compound & space group & theory & mean atomic volume at T = 300 K from a machine-learned force field with lattice vibrations [Å3/atom] & experiment \\
\hline
Al2SiO5 & Pnnm & a learned potential, at 300 K with vibrations, on a structure that the potential relaxed and DFT didn't & 10.67 & volume = 10.69 Å³/atom (diffraction) \\